Q: What does PBEsol+DMFT give for PdTe2 (space group Pnnm)?
A: The Sommerfeld constant is 2.994 mJ/(mol K²).
In experiments on PdTe2 (P-3m1), the Sommerfeld coefficient is 6 mJ/(mol K²) (from 0.4 to 3 K, from the normal state's heat capacity, on a single crystal).